When c-BP ((001)-plane biaxial strain: +1.5%) is calculated with DFT (r2SCAN), the calculated direct gap Eg,dir is 3.386 eV. In experiments on BP (F-43m), the smallest direct gap is 4.25 eV (film, photo- and electroreflectance).

When tetragonal B₂NAs [P4̄m2, No. 115] (under uniaxial strain of +3% in the [110] direction, other dimensions fixed) is calculated with hybrid DFT (HSE06), the calculated direct gap Eg,dir is 0.679 eV.

When monoclinic AlBN₂ [Pm, No. 6] (+5.4% shear, axes [010] and [100]) is calculated with HSE06@PBE, the calculated direct gap Eg,dir is 4.475 eV.

When tetragonal Ca₂ZnN₂ [I4/mmm, No. 139] is calculated with DFT (LDA), the calculated direct gap Eg,dir is 1.013 eV. Experiment gives it a smallest direct gap of 1.9 eV (crystalline Ca2ZnN2, powder).

We ran hybrid DFT (HSE06) on hexagonal LaCl₃ ((0001)-plane biaxial strain: -4.5%) and found that its calculated direct gap Eg,dir is 6.019 eV. As measured, unstrained LaCl3 (P63/m) has a band gap of 7.0 eV.

We ran GW (G0W0 from PBE) on tetragonal AuI [P4₂/ncm, No. 138] and found that its calculated direct gap Eg,dir is 2.700 eV.

We ran DFT (PBEsol) on trigonal CaZn₂P₂ [P3̄m1, No. 164] (under uniaxial strain of -3% in the [0001] direction, other dimensions fixed) and found that its calculated direct gap Eg,dir is 0.823 eV.

We ran rVV10 on trigonal GeBi₃SbSe₇ [P3m1, No. 156] and found that its calculated direct gap Eg,dir is 0.168 eV.

We ran GW (G0W0 from PBE) on cubic antiperovskite Na₃OCl ((001)-plane biaxial strain: +0.5%) and found that its calculated direct gap Eg,dir is 4.115 eV.

When zinc blende GaAs [F4̄3m, No. 216] (under uniaxial strain of +2.4% in the [110] direction, other dimensions fixed) is calculated with HSE06@PBE, the calculated direct gap Eg,dir is 0.822 eV. Measurements on unstrained GaAs (cubic, F-43m) find a band gap of 1.42 eV (direct).

We ran GW (G0W0 from PBE) on rock salt BaTe [Fm3̄m, No. 225] ((110)-plane biaxial strain: +2%) and found that its calculated direct gap Eg,dir is 2.833 eV.

We ran GLLB-SC on MgZnSe2 [P3m1] and found that its calculated direct gap Eg,dir is 2.944 eV.

We ran DFT (r2SCAN) on rhombohedral NaNCO [R3m, No. 160] ((0001)-plane biaxial strain: +0.5%) and found that its calculated direct gap Eg,dir is 5.175 eV.

We ran DFT (PBE) on rhombohedral NaYSe₂ [R3̄m, No. 166] and found that its calculated direct gap Eg,dir is 2.790 eV.

When a 2D form of Sb₂SeTe₂ is calculated with HSE06@PBE, the calculated direct gap Eg,dir is 1.212 eV.

When the orthorhombic ZnGeN₂ (010) surface [Pna2₁, No. 33] (d_slab = 9.6 Å) is calculated with HSE06@PBE, the calculated direct gap Eg,dir is 3.029 eV. When bulk ZnGeN2 (Pna21) is measured, the band gap is 3.2 eV (powder, diffuse reflectance at room temperature).

When tetragonal B₃N₂P [I4̄m2, No. 119] is calculated with HSE06@PBE, the calculated direct gap Eg,dir is 2.502 eV.

We ran GW (G0W0 from PBE) on zinc blende ZnSe ((001)-plane biaxial strain: +1.5%) and found that its calculated direct gap Eg,dir is 2.220 eV. As measured, unstrained ZnSe (F-43m) has a band gap of 2.6 eV (0 K).

We ran GLLB-SC on Li2VBiO6 [R3] (+2% biaxial strain in the (0001) plane) and found that its calculated direct gap Eg,dir is 2.617 eV.

We ran PBE+D3(BJ) on a 2D form of Bi₂Se₃ and found that its calculated direct gap Eg,dir is 1.284 eV.

When cubic BN ((001)-plane biaxial strain: +1%) is calculated with PBE0, the calculated direct gap Eg,dir is 11.06 eV. In experiments on BN (hexagonal (layered), P63/mmc), the smallest direct gap is 6.42 eV (film, 300 K, photocurrent excitation spectroscopy).

We ran GW (G0W0 from PBE) on fluorite-type SrCl₂ [Fm3̄m, No. 225] and found that its calculated direct gap Eg,dir is 7.958 eV. Experimentally, SrCl2 (Fm-3m) has a band gap of 7.5 eV.

When cubic TlBr [Fm3̄m, No. 225] (lattice parameters set to TlCl values) is calculated with GW (G0W0 from PBE), the calculated direct gap Eg,dir is 2.407 eV. In the lab, unstrained TlBr (Pm-3m) shows a smallest direct gap of 3.05 eV (optical).

We ran HSE06@PBE on InAl3N4 [Cm] (-1.5% uniaxial strain along [010]) and found that its calculated direct gap Eg,dir is 3.423 eV.

We ran HSE06@PBE on rock salt SrO [Fm3̄m, No. 225] ((001)-plane biaxial strain: -3%) and found that its calculated direct gap Eg,dir is 4.892 eV. Measurements on unstrained SrO (NaCl structure, Fm-3m) find a smallest direct gap of 5.79 eV (2 K, at X).

We ran HSE06@PBE on 2H-SiC ((0001) biaxial strain, ε∥ = +3%, ε⊥ = 0) and found that its calculated direct gap Eg,dir is 4.671 eV. As measured, unstrained SiC (cubic, F-43m) has a smallest direct gap of 6.0 eV (300 K).

We ran revPBE on a 2D form of InS (bilayer, one layer rotated by 180°, S directly above In) and found that its calculated direct gap Eg,dir is 1.492 eV.

We ran PBEsol+SOC on PbHgO2 [R-3m] (on the lattice of BaHgO2) and found that its calculated direct gap Eg,dir is 1.987 eV.

When GaInP2 [P-4m2] is calculated with DFT (LDA), the calculated direct gap Eg,dir is 0.885 eV. Measurements on Ga0.5In0.5P (alloy, F-43m) find a band gap of 1.98 eV.

We ran HSE06@PBE on cubic RbF [Fm3̄m, No. 225] (lattice parameters set to CsF values) and found that its calculated direct gap Eg,dir is 7.137 eV. In the lab, unstrained RbF (Fm-3m) shows a band gap of 10.4 eV.

When zinc-blende InP [F-43m] (-1% biaxial strain in the (001) plane) is calculated with DFT (LDA), the calculated direct gap Eg,dir is 0.604 eV. In the lab, unstrained InP (cubic (-43m), F-43m) shows a band gap of 1.35 eV.

We ran GW (G0W0 from PBE) on CuAu-ordered GaAlAs₂ and found that its calculated direct gap Eg,dir is 1.877 eV.